Computed values

CsInNbCl₆ (cesium indium niobium chloride) (No. 15) | r2SCAN+rVV10 shifted to the HSE06 gap | theoretical onset above band gap 0.10 eV | onset of direct absorption at 10 per μm 2.88 eV | direct absorption at 589 nm 0.00 per μm | efficiency of an ideal solar cell 0.5 μm thick by direct absorption 13.9 %
Ni-Pt-Cu compound Ni₆Pt₅Cu (No. 71) | r2SCAN | mean Bader basin volume (Ni) 10.1 Å³ | mean Bader basin volume (Pt) 16.4 Å³ | mean Bader basin volume (Cu) 10.6 Å³
Ca3MgIn2 (P4/mmm) | r2SCAN | mean Bader charge (Ca) 1.28 e | mean Bader charge (Mg) -0.88 e | mean Bader charge (In) -1.48 e
VMoSi2C4 (P3m1), at 4 GPa | PBEsol+SOC | density of states within about 0.2 eV of the Fermi level 0.459 states/eV per atom
B2 MgY (No. 221), without spin polarization | r2SCAN | formation energy -0.1 eV/atom; vs experiment: MgY (Pm-3m): formation enthalpy = -0.131 eV per atom (by calorimetry)
Rh-Ti-Al compound Rh₂TiAl (No. 139), (001)-oriented surface, a half-occupied layer of Rh termination above TiAl | r2SCAN | outer atoms move out from slab middle (Rh) -0.23 Å
MnRu (Pm-3m), (111) surface, ending in Mn over Ru | r2SCAN | work function 3.9 eV
BaInP (barium indium phosphide) (No. 156) | r2SCAN+rVV10 | distance to the next valence band 1.56 eV
Ca2Ni9Al8 (R-3m) | r2SCAN | formation energy -0.5 eV/atom
Si₀.₆₉Al₀.₂Zr₀.₁₁O₁.₉ glass | r2SCAN+rVV10 (remark: a learned potential made the glass) | density 2.63 g/cm³
Ga3Al2P2Sb3 (I-4m2) | r2SCAN | volume 25 Å³/atom
Sr₃Ag₂Zn₂Sb₄ (strontium silver zinc antimonide) (No. 164), sheared by +6.75% between the [1-100] and [0001] axes | PBEsol | density of states within about 0.4 eV of the Fermi level 0.116 states/eV per atom | energy relative to the unstrained cell 5.968 meV/atom | shear stress 1.154 GPa
CsGeTaS₅ (100) (No. 2), film thickness 13.2 Å | HSE06 | theoretical smallest direct gap 2.251 eV
MoP₂ (molybdenum phosphide) (No. 12) | HSE06 | volume 14 Å³/atom
BaC₂O₂N₂ (No. 167), absolute temperature 300 K | r2SCAN | lattice thermal conductivity within one 100 nm grain (a) 1.3 W/(m K) | lattice thermal conductivity within one 100 nm grain (b) 1.3 W/(m K) | lattice thermal conductivity within one 100 nm grain (c) 0.94 W/(m K)
NaTl2IrF6 (Fm-3m) | r2SCAN | energy above hull 0.0 meV/atom | cohesive energy 3.84 eV/atom | density 7.93 g/cm³ | formation energy with spin-orbit coupling -2.049 eV/atom
CdₓMg₁₋ₓTe (x = 0.75)/CdₓMg₁₋ₓTe (x = 0.875) interface, strained to CdTe (001) | HSE06 + spin-orbit coupling | electron barrier from the first layer into the second -0.114 eV | hole barrier from the first layer into the second -0.078 eV | theoretical first layer's gap 1.643 eV | theoretical second layer's gap 1.450 eV
Ti5TaO12 (C2/m) | r2SCAN+U | elastic constant (C46) 37.0 GPa
Nb₂Se (100)/Se (10-10) interface | r2SCAN+rVV10 | shortest distance across 2.51 Å | interface dipole -0.94 eV
InSiSe₃ (No. 12), point defect S(Se), 4i, frac. coords. 0.31 0 0.39, growth conditions minimizing the defect's E_form | r2SCAN+rVV10 with HSE06 band edges | formation energy with Fermi level in mid gap 0.08 eV
AgYBaSe₂S (No. 63), hole-type charge carriers | r2SCAN + spin-orbit coupling | highest power factor over relaxation time (with a coefficient of at least 100 microvolt per K, 300 K) 4.6 ×10¹⁰ W/(m K² s) | highest power factor over relaxation time (with a coefficient of at least 100 microvolt per K, 600 K) 17 ×10¹⁰ W/(m K² s)
Ti₃ZnO (titanium zinc oxide) (No. 63) | r2SCAN | plasma energy 3.4 eV | root mean square Fermi speed 0.31 ×10⁶ m/s | states of both spins at Fermi level 0.60 per eV per atom | electron phonon coupling lambda 0.41 | transport electron phonon coupling 0.47 | phonon energy below which half of the transport coupling lies 26 meV
BaSn₂O₃ (barium tin oxide) (No. 15), at p = 2 GPa | MS1 | volume 20 Å³/atom
Ti-Nb-Ir compound TiNb₄Ir₅ (No. 123) | r2SCAN | mean interband ε2 from 800 to 2500 nm 27
Pb2ZrNbO6 (R3m), Bi substituting for Pb (site 1 of 2), 1 in 8 | PBEsol+DMFT | largest lasting moment of a d shell in the paramagnet 0.077 μB | largest instantaneous moment of a d shell 1.425 μB
A15 Nb3Ge (Pm-3n), (211) surface, ending in Nb over NbGe | r2SCAN | surface energy 2.0 J/m2
Sr-Mg-Ga compound SrMg₃Ga₂ (No. 12), (311)-oriented surface | r2SCAN | work function 3.7 eV
V5Ge3C (P63/mcm) | r2SCAN | electrons per atom (filled shells, V 3d) 4.0 | band centre from the Fermi level (filled shells, V 3d) -2.29 eV | electrons per atom (filled shells, Ge 4s) 1.4 | band centre from the Fermi level (filled shells, Ge 4s) -9.72 eV | electrons per atom (filled shells, Ge 4p) 3.1 | band centre from the Fermi level (filled shells, Ge 4p) -3.92 eV
BiFeO₃ (bismuth iron oxide) (No. 6) | r2SCAN+U | electron density of states mass 0.41 m_e | effective density of conduction states at 300 K 6.5e+18 per cm³ | distance to the next conduction band of its spin 0.42 eV | hole mass 1.4 m_e | hole density of states mass 1.7 m_e | effective density of valence states at 300 K 5.8e+19 per cm³
interface between Pb and O-terminated diamond (111) | r2SCAN with HSE06 band edges (remark: this method failed its lab check) | electron barrier 4.13 eV | hole barrier 1.17 eV
ThI2Cl2 (C2/m) | r2SCAN+rVV10 | theoretical band gap 3.0 eV
LuCdSn (I4/mmm) | r2SCAN | resistivity times mean free path along worst axis 50.3 ×10⁻¹⁶ Ω m²